Formula, Symmetry, Case, Theory, Result, measured
Nb5Au, Cmmm, -, r2SCAN, E_hull 27 meV per atom; atomisation energy per atom 6.00 eV/atom; density of states at the Fermi energy 0.83 per eV per atom; unrenormalised electronic heat capacity coefficient 11.76 mJ/(mol K²); mass density 10.3 g/cm3; E_form (SOC) -0.091 eV/atom, -
TaVCr4Ga2, I4/mmm, -, PBEsol+DMFT, Sommerfeld parameter γ 76.632 mJ/(mol K²), -
Sr3Cu9Ga2, Immm, -, r2SCAN, E_hull 67 meV per atom; atomisation energy per atom 3.41 eV/atom; density of states at the Fermi energy 0.39 per eV per atom; unrenormalised electronic heat capacity coefficient 13.0 mJ/(mol K²); mass density 6.20 g/cm3, -
parawollastonite (CaSiO3), P21/c, -, r2SCAN, entropy of lattice vibrations at 50 K 3.5 J/(mol K); entropy of lattice vibrations at 100 K 17.5 J/(mol K); entropy of lattice vibrations at 200 K 51.5 J/(mol K); entropy of lattice vibrations at 298 K 81.5 J/(mol K); entropy of lattice vibrations at 600 K 150.5 J/(mol K); entropy of lattice vibrations at 1000 K 209.0 J/(mol K), CaSiO3 (phase not stated): standard entropy = 82 J/(mol K) (298 K)
LaYNi2Al4, Amm2, -, r2SCAN, E_hull 24 meV per atom; atomisation energy per atom 4.59 eV/atom; density of states at the Fermi energy 0.47 per eV per atom; unrenormalised electronic heat capacity coefficient 8.80 mJ/(mol K²); mass density 4.99 g/cm3, -
LuCoAl, Amm2, -, PBEsol+DMFT at 600 K with a fixed double counting, "DMFT magnetic-ion character of the band-edge states (lesser of the two edge values, 0 if there is no gap or a broad band defines it) 0.00 %; electronic heat capacity coefficient by DMFT 13.26 mJ/(mol K²)", -
Cd3ZnTe4, I-42m, -, r²SCAN+rVV10, "constant-volume heat capacity (Cv, 50 K) 100.8 J/(mol K); constant-volume heat capacity (Cv, 100 K) 159.2 J/(mol K); constant-volume heat capacity (Cv, 200 K) 188.0 J/(mol K); constant-volume heat capacity (Cv, 298 K) 194.4 J/(mol K); constant-volume heat capacity (Cv, 600 K) 198.4 J/(mol K); constant-volume heat capacity (Cv, 1000 K) 199.2 J/(mol K)", -
ZrNiAuAl(10-10) surface, P-3m1, film thickness 3.7 Å, PBEsol+DMFT, Sommerfeld parameter γ 7.440 mJ/(mol K²), -
GaAl2PSb2, P3m1, -, PET-OMAD-S (machine-learned potential), entropy at 298.15 K 190.68 J/(mol K), -
CsYHgSe3, Cmcm, -, r²SCAN+rVV10, "constant-volume heat capacity (Cv, 50 K) 76.8 J/(mol K); constant-volume heat capacity (Cv, 100 K) 119.4 J/(mol K); constant-volume heat capacity (Cv, 200 K) 141.0 J/(mol K); constant-volume heat capacity (Cv, 298 K) 145.8 J/(mol K); constant-volume heat capacity (Cv, 600 K) 148.8 J/(mol K); constant-volume heat capacity (Cv, 1000 K) 149.4 J/(mol K)", -
Heusler NdAg2In, -, -, r2SCAN, equilibrium volume at room temperature 22.61 Å³/atom; density at room temperature 8.72 g/cm3; bulk modulus K0 in the static approximation 78 GPa; bulk modulus of elasticity at 0 K 77 GPa; bulk modulus of elasticity at room temperature 73 GPa; constant-pressure heat capacity at room temperature 102.8 J/(mol K), volume = 21.84 Å³/atom (diffraction)
CaNbIr2Al, I-4m2, -, r2SCAN, E_hull 8 meV per atom; atomisation energy per atom 5.98 eV/atom; density of states at the Fermi energy 0.75 per eV per atom; unrenormalised electronic heat capacity coefficient 8.80 mJ/(mol K²); mass density 9.39 g/cm3; E_form (SOC) -0.707 eV/atom, -
Rh8Co, I4/mmm, 4 GPa, PBEsol+DMFT, Sommerfeld parameter γ 42.219 mJ/(mol K²), -
CaHgO2, R-3m, -, r2SCAN, entropy of lattice vibrations at 50 K 15.2 J/(mol K); entropy of lattice vibrations at 100 K 37.6 J/(mol K); entropy of lattice vibrations at 200 K 77.6 J/(mol K); entropy of lattice vibrations at 298 K 108.4 J/(mol K); entropy of lattice vibrations at 600 K 171.2 J/(mol K); entropy of lattice vibrations at 1000 K 220.8 J/(mol K), -
CaMg2VF8, Cmmm, -, r²SCAN+U, entropy of lattice vibrations at 50 K 13 J/(mol K); entropy of lattice vibrations at 100 K 60 J/(mol K); entropy of lattice vibrations at 200 K 169 J/(mol K); entropy of lattice vibrations at 298 K 260 J/(mol K); entropy of lattice vibrations at 600 K 450 J/(mol K); entropy of lattice vibrations at 1000 K 598 J/(mol K), -
A15 Nb3Au, -, -, PBEsol, lowest zone-centre optic mode frequency (negative when imaginary) 82.01 1/cm; direction-averaged CLTE at room temperature 7.498 ×10⁻⁶ K⁻¹; heat-capacity-weighted average of the mode Grüneisen parameters at room temperature 1.905; Cp (300 K) 100.52 J/(mol K); entropy at 298.15 K 149.64 J/(mol K), -
In2SbBi, P-4m2, -, r2SCAN, lowest zone-centre optic mode frequency (negative when imaginary) 32.35 1/cm; direction-averaged CLTE at room temperature 5.671 ×10⁻⁶ K⁻¹; heat-capacity-weighted average of the mode Grüneisen parameters at room temperature 0.616; Cp (300 K) 97.52 J/(mol K); entropy at 298.15 K 187.84 J/(mol K), -
La4Ni3Sb8, P-4m2, -, r²SCAN+rVV10, E_hull 25 meV per atom; atomisation energy per atom 4.50 eV/atom; density of states at the Fermi energy 0.61 per eV per atom; unrenormalised electronic heat capacity coefficient 21.4 mJ/(mol K²); mass density 7.35 g/cm3; E_form (SOC) -0.903 eV/atom, -
beta-AgVO3, Cm, -, "a learned potential, harmonic, on a structure that the potential relaxed and DFT didn't", "ω_upper/ω_lower of the lowest phonon gap (MLIP, 1 if none) 1; vibrational zero-point energy calculated with a machine learning force field 64.2 meV per atom; vibrational entropy at 298 K by a learned potential 120.5 J/(mol K)", -
MgBe2Te3, Cc, -, "r²SCAN, harmonic", "upper-to-lower edge frequency ratio of the lowest phonon band gap (r2SCAN, 1 if no gap) 1.7; E_ZPE (r2SCAN) 42.7 meV per atom; r2SCAN vibrational entropy at 298 K 183.0 J/(mol K)", -
Ac3InGa5O14, P321, -, r2SCAN, E_hull 44 meV per atom; atomisation energy per atom 5.45 eV/atom; density of states at the Fermi energy 0.45 per eV per atom; unrenormalised electronic heat capacity coefficient 24.6 mJ/(mol K²); mass density 7.01 g/cm3; E_form (SOC) -2.543 eV/atom, -
CsPt2Sn, P63/mmc, -, "r²SCAN, harmonic", "upper-to-lower edge frequency ratio of the lowest phonon band gap (r2SCAN, 1 if no gap) 1.14; E_ZPE (r2SCAN) 16.5 meV per atom; r2SCAN vibrational entropy at 298 K 206.0 J/(mol K)", -
La4CAs, C2/c, -, r2SCAN, E_hull 89 meV per atom; atomisation energy per atom 5.00 eV/atom; density of states at the Fermi energy 0.74 per eV per atom; unrenormalised electronic heat capacity coefficient 10.50 mJ/(mol K²); mass density 6.08 g/cm3, -
La3Al, Pm-3m, -, "r²SCAN, harmonic, at constant volume", lattice specific heat at 298 K in the harmonic approximation (r2SCAN) 98.0 J/(mol K), -